DFT results

- NaCaLaF6 (P3): DFT (r2SCAN) lowest Γ-point phonon frequency excluding acoustic modes (imaginary reported as negative) 93.78 1/cm
- Mo2CrNiN (P4/mmm): DFT (PBEsol) lowest Γ-point phonon frequency excluding acoustic modes (imaginary reported as negative) -113.2 1/cm
- Na2TiSe3 (Imm2): DFT (PBEsol) lowest Γ-point phonon frequency excluding acoustic modes (imaginary reported as negative) 34.02 1/cm, orientationally averaged electronic relative permittivity εr,∞ 4.560, long-wavelength index of refraction (isotropic average) 2.135
- Zn2GeTe4 (I-42m), -0.75% uniaxial strain along [100]: DFT (PBEsol) lowest Γ-point phonon frequency excluding acoustic modes (imaginary reported as negative) 53.10 1/cm
- YInO3 (Pna21): DFT (PBEsol) lowest Γ-point phonon frequency excluding acoustic modes (imaginary reported as negative) 84.06 1/cm, orientationally averaged electronic relative permittivity εr,∞ 4.688, long-wavelength index of refraction (isotropic average) 2.165
- MgBe2Zn2Se5 (R3m): DFT (r2SCAN) lowest Γ-point phonon frequency excluding acoustic modes (imaginary reported as negative) 36.59 1/cm, κl,avg (300 K) 12.42 W m-1 K-1, basal-plane (⊥ c) lattice thermal conductivity at T = 300 K 15.07 W m-1 K-1, mean κ_lat of the monoisotopic crystal at T = 300 K 13.21 W m-1 K-1
- ordered ZrS1.25Se0.75 (Pm): rVV10 lowest Γ-point phonon frequency excluding acoustic modes (imaginary reported as negative) 26.57 1/cm
- VRh (P4/mmm): DFT (PBEsol) lowest Γ-point phonon frequency excluding acoustic modes (imaginary reported as negative) 179.2 1/cm
- LaLuY2O6 (Pm), -0.5% uniaxial strain along [100]: DFT (PBEsol) lowest Γ-point phonon frequency excluding acoustic modes (imaginary reported as negative) 81.08 1/cm, orientationally averaged electronic relative permittivity εr,∞ 4.657, long-wavelength index of refraction (isotropic average) 2.158
- WRu2Zn (Fm-3m), at 10 GPa: vdW-DF3-opt1 lowest Γ-point phonon frequency excluding acoustic modes (imaginary reported as negative) 150.4 1/cm
- CsYBiH (P3m1), on the lattice of CsInBiH: DFT (r2SCAN) lowest Γ-point phonon frequency excluding acoustic modes (imaginary reported as negative) 54.43 1/cm, orientationally averaged electronic relative permittivity εr,∞ 5.785, long-wavelength index of refraction (isotropic average) 2.405, refractive index difference ne − no -0.341
- ordered In0.5Ga0.5Bi (I-42d): PET-OMat-S (machine-learned potential) (remark: metallic, and in good metals electrons carry most of the heat; the lattice part leaves out scattering by electrons, so may be too high) lowest Γ-point phonon frequency excluding acoustic modes (imaginary reported as negative) 21.43 1/cm, κl,avg (300 K) 5.302 W m-1 K-1, basal-plane (⊥ c) lattice thermal conductivity at T = 300 K 5.461 W m-1 K-1, κph ∥ c at 300 K 4.984 W m-1 K-1, mean κ_lat of the monoisotopic crystal at T = 300 K 5.306 W m-1 K-1
- MgHg3ZnTe5 (R3m): DFT (PBEsol) lowest Γ-point phonon frequency excluding acoustic modes (imaginary reported as negative) 16.91 1/cm
- Pt3Pd3Ag3CdIn2 (Cmm2): DFT (PBEsol) lowest Γ-point phonon frequency excluding acoustic modes (imaginary reported as negative) 68.17 1/cm
- CdHgZn6Te8 (Cm): PET-OMAD-S (machine-learned potential) lowest Γ-point phonon frequency excluding acoustic modes (imaginary reported as negative) 16.36 1/cm
- GaSb, -1% biaxial strain in the (001) plane: PET-OMat-S (machine-learned potential) lowest Γ-point phonon frequency excluding acoustic modes (imaginary reported as negative) 213.8 1/cm, κl,avg (300 K) 25.33 W m-1 K-1, basal-plane (⊥ c) lattice thermal conductivity at T = 300 K 25.18 W m-1 K-1, κph ∥ c at 300 K 25.64 W m-1 K-1, mean κ_lat of the monoisotopic crystal at T = 300 K 25.94 W m-1 K-1; vs observed: unstrained GaSb (F-43m): thermal conductivity = 40 W/(m K) (300 K); unstrained GaSb (zincblende, F-43m): thermal conductivity = 0.33 W/(cm K), thermal conductivity = 33 W/(m K) (298 K)
- SnMoS3Te (P3m1): rev-vdW-DF2 lowest Γ-point phonon frequency excluding acoustic modes (imaginary reported as negative) 21.99 1/cm
- thiourea (CH4N2S) (Pnma), at 4.5 GPa: rVV10 lowest Γ-point phonon frequency excluding acoustic modes (imaginary reported as negative) 35.69 1/cm
- Rb2AuCl (Cmcm), +1.2% uniaxial strain along [010]: DFT (PBEsol) lowest Γ-point phonon frequency excluding acoustic modes (imaginary reported as negative) 23.62 1/cm
- Mg2Y (I4/mmm): DFT-LDA lowest Γ-point phonon frequency excluding acoustic modes (imaginary reported as negative) 155.6 1/cm
- YLuCuO2 (I4mm): hybrid DFT (HSE06) lowest Γ-point phonon frequency excluding acoustic modes (imaginary reported as negative) 67.28 1/cm
- MgSnO3 (P21/m): BEEF-vdW lowest Γ-point phonon frequency excluding acoustic modes (imaginary reported as negative) 87.16 1/cm
- TiMnAl2 (P4/mmm): PET-OMat-S (machine-learned potential) lowest Γ-point phonon frequency excluding acoustic modes (imaginary reported as negative) 175.6 1/cm
- Al5NP3As (R3m): MACE-MPA-0 (machine-learned potential) lowest Γ-point phonon frequency excluding acoustic modes (imaginary reported as negative) 63.60 1/cm